Calculated properties

| Formula | Space group | System | Functional | Remark | Result | experimental value |
|---|---|---|---|---|---|---|
| TlHF2 | R-3m, #166 | -0.5% axial strain in the [0001] direction | r²SCAN | - | average lateral strain 0.193 % | - |
| amorphous Ge35Si16Se34.3Te14.7 | - | - | HSE | a learned potential made the glass | calculated Eg excluding tail states 1.639 eV | - |
| MgSiO3 post-perovskite | Cmcm | -1% biaxial strain in the (001) plane | HSE | - | V/N 7.9 Å^3/atom | unstrained MgSiO3 (Pbca): volume 10.42 Å³/atom (diffraction) |
| SbInF6 | R-3, #148 | lattice fixed to that of SbRhF6 | PET-OMat-S (machine-learned potential) | - | lowest zone-center optical phonon frequency (negative if imaginary) 86.59 cm^-1 | - |
| MgGeP2 | P-4m2 | - | evGW0@r2SCAN | - | calculated electronic band gap 1.29 eV | MgGeP2 (sphalerite, F-43m): band gap 2.0 eV |
| Mg2Fe3Ge | R-3m | - | r²SCAN | - | calculated electronic band gap 0.00 eV | - |
| C20H11Cl2F3N4 | P-1, #2 | - | r2SCAN+rVV10 | - | energy above the convex hull 364 meV/atom; cohesive energy of the solid 5.22 eV/atom; calculated density 1.55 g/cc | - |
| Ca2P2S6 | P21/c, #14 | holes | r2SCAN + SOC | - | maximum S²σ/τ at 300 K 15 ×10¹⁰ W/(m K² s); maximum S²σ/τ at 600 K 21 ×10¹⁰ W/(m K² s); maximum S²σ/τ at 900 K 21 ×10¹⁰ W/(m K² s) | - |
| AgCoIrO6 | P-31c, #163 | - | r2SCAN+U | - | elastic constant C11 259 GPa; elastic constant C12 134 GPa; elastic constant C13 63.2 GPa; elastic constant C33 114 GPa; elastic constant C44 22.3 GPa; elastic constant C15 -17.9 GPa | - |
| KIn3Ta3WO12 | R-3m | - | r²SCAN | - | magnetic moment 0.00 μB/atom | - |
| NaErS2 | R-3m, #166 | S_i center, at the allowed chemical potentials that minimize its formation energy | r2SCAN with HSE06 band edges | - | formation energy for EF in the middle of the band gap 1.77 eV | - |
| Ti3RuIr2 | P4/mmm, #123 | - | r²SCAN | - | K0 233 GPa | - |
| AgCuGa2O4 | P-6m2, #187 | holes | HSE06 + SOC | - | S (900 K, doping 1e+18 cm⁻³) 828 μV K⁻¹; S (900 K, doping 1e+19 cm⁻³) 630 μV K⁻¹; S (900 K, doping 1e+20 cm⁻³) 431 μV K⁻¹; S (900 K, doping 1e+21 cm⁻³) 230 μV K⁻¹ | - |
| La2Mg16Sn | R3m, #160 | - | r²SCAN | - | DOS at EF with SOC 0.31 per eV per atom | - |
| zirconium carbosulfide MAX phase | P63/mmc, #194 | under biaxial strain of +3% in the (10-10) plane, other dimensions fixed | HSE | - | calculated electronic band gap 0.00 eV | unstrained Zr2CS (211 MAX phase, hexagonal, P63/mmc): band gap 0 eV (metallic, no gap) |
| sphalerite (zinc sulfide) | - | S_Zn center | HSE | - | spectral width of the emission at T = 300 K (h⁺ capture, initial q = -1) 0.62 eV | - |
| TiTa5Nb2 | I4/mmm, #139 | - | r²SCAN | - | DOS at EF with SOC 1.40 per eV per atom; binding energy per atom relative to free atoms (SOC included) 6.85 eV/atom | - |
| RuC3O3Br2 | C2/m | - | r2SCAN+rVV10 shifted to the HSE06 gap | - | photon energy at which the direct absorption coefficient reaches 1 μm⁻¹ 3.62 eV; calculated absorption edge offset above Eg 0.15 eV; photon energy at which the direct absorption coefficient reaches 10 μm⁻¹ 3.70 eV; optical absorption coefficient for vertical transitions at a wavelength of 589 nm 0.00 per μm; theoretical maximum power conversion efficiency of a 0.5 μm thick solar cell from direct absorption 0.9 % | - |
| CaNiSn | Pnma, #62 | - | r²SCAN | - | density of electronic states at εF 0.54 per eV per atom | - |
| Ti4Si3Ge | Cm | - | GGA-PBEsol | - | density of electronic states g(E) within roughly 0.4 eV on either side of the Fermi level 0.469 states/eV per atom; Hill shear modulus 92.75 GPa; modulus of elasticity (Hill average) 231.0 GPa; highest phonon frequency at q = 0 for the cell used in the calculation 448.5 cm^-1; ΔH_mix relative to TiSi (Cmcm) and TiGe (Cmcm) 7.211 meV/atom; Poisson's ratio νH in the Hill approximation 0.245 | - |
| MnP5O15 | P21/m, #11 | - | r2SCAN+U+rVV10 | - | n(Mn 3d) per atom summed over filled states 4.7; occupied Mn 3d band centre relative to the VBM -5.05 eV; n(P 3p) per atom summed over filled states 1.1; occupied P 3p band centre relative to the VBM -6.18 eV; n(O 2p) per atom summed over filled states 4.9; occupied O 2p band centre relative to the VBM -3.60 eV | - |
| iodyl fluoride (IO2F) | P212121, #19 | - | r2SCAN and r2SCAN+rVV10 | - | highest longitudinal-optic (LO) polar mode frequency 856 cm^-1 | - |
| bismuth uranate (Bi2UO6) | P-3m1, #164 | (01-11) facet | r²SCAN | - | E_surf 0.50 J m-2 | - |
| Rb2Zn2F7 | Cmmm | - | HSE | - | max. abs. magnetic moment per Zn atom (within atomic spheres) 0.16 Bohr magnetons; max. abs. magnetic moment per F atom (within atomic spheres) 0.13 Bohr magnetons | - |